Computed values

| Compound | Symmetry | System | Theory | Result | measured |
|---|---|---|---|---|---|
| AlInGa6Te4Se4 | P1 | - | rev-vdW-DF2 | formation enthalpy -0.41 eV per atom | - |
| PdZn2 | Fm-3m, no. 225 | - | PBEsol | volume 16.7 Å³/atom | - |
| KAg2SbS4 | I-42m | - | r2SCAN+rVV10 | ρ_calc 4.26 g/cm³; formation energy ΔEcp relative to the most competing phases 8 meV/atom; cohesive energy (E_coh) 3.27 eV per atom | - |
| AuGaTe3 | P-1, no. 2 | - | r2SCAN+rVV10 | DOS-weighted average of E − EF over occupied Te 5s states -11.33 eV; electron occupation of the 5p subshell per tellurium atom 4.2; DOS-weighted average of E − EF over occupied Te 5p states -2.97 eV | - |
| Sr2NiRhO6 | Fm-3m, no. 225 | - | r2SCAN+U | modulus of the oxygen nuclear quadrupole coupling e²Qq/h 6.68 MHz; highest-frequency O NQR line 2.00 MHz | - |
| CsAg | Fm-3m, no. 225 | - | r2SCAN | ion-clamped dielectric constant (r²SCAN) 5.27 | - |
| polar orthorhombic hafnium(IV) oxide | Pca2_1, no. 29 | - | r2SCAN | dω/dP of the highest-frequency phonon 3.2 cm-1/GPa; mode Grüneisen parameter γ of the highest optical phonon 0.96; γ_min for phonon modes with ω ≥ 50 cm-1 0.81; incompressibility 222 GPa | HfO2 (PbCl2 type, Pnma): bulk modulus 340 GPa |
| LaInSe2 | R3m | - | r2SCAN+rVV10+SOC | formation enthalpy -1.50 eV per atom | - |
| BaWTeO5F2 | P2_1/c, no. 14 | at 300 kelvin | r2SCAN | κ-weighted median phonon group velocity for transport along the least conductive direction 1.2 km/s; τ_median of heat carriers along the axis of smallest κ 5.3 ps | - |
| manganese disulphide (MnS2) | R-3m, no. 166 | atomically thin sheet, number of layers: 1 | rVV10 | cleavage energy Ecl 0.31 J/m^2 | - |
| BiInS3 | Ama2, no. 40 | - | r2SCAN+rVV10 | slope of Eg versus pressure -110 meV/GPa; computed slope of Eg versus the natural logarithm of volume 3.11 eV; bulk modulus (K) 28.4 GPa | - |
| BaSnCuSe3 | P21/m | -1% biaxial strain in the (010) plane | PBEsol | density of electronic states g(E) within roughly 0.4 eV on either side of the Fermi level 0.421 states/eV per atom; energy difference ΔE with respect to the unstrained lattice 0.775 meV/atom; half-trace of the in-plane stress tensor (compression negative) -0.627 GPa | - |
| P4bm Ba2TiSi2O8(110) on I-42d AgAlS2(110) | - | - | r2SCAN+rVV10 with HSE06 band edges | barrier height for holes going from Ba2TiSi2O8 to AgAlS2 -2.44 eV; barrier height for electrons going from AgAlS2 to Ba2TiSi2O8 0.229 eV | - |
| Co2MnSn | Fm-3m, no. 225 | - | rVV10 | volume 13.6 Å³/atom | volume 13.57 Å³/atom (diffraction) |
| TaSeO5 | P1, no. 1 | - | r2SCAN | max. EO coefficient rij 5.10 pm/V; max. electro-optic FOM (n³r) 32.7 pm/V; max. EO figure of merit n³r/εr (εr parallel to the field) 2.70 pm/V | - |
| antimony sesquioxide (Sb2O3) | P2_1/c, no. 14 | - | PBEsol | computed energy gap 2.33 eV | Sb2O3 (Fd-3m): optical gap 4.0 eV (roughly, for indirect transitions, at an unstated temperature, by optical measurements) |